Calculated properties

[HISS] tetragonal GeP: volume = 17.4 Å³ per atom [observed: GeP (C2/m): volume = 20.75 Å³/atom (90 K, diffraction)]
[r2SCAN+rVV10] ZrCs2Se3 [Cmcm]: volume = 36.8 Å³ per atom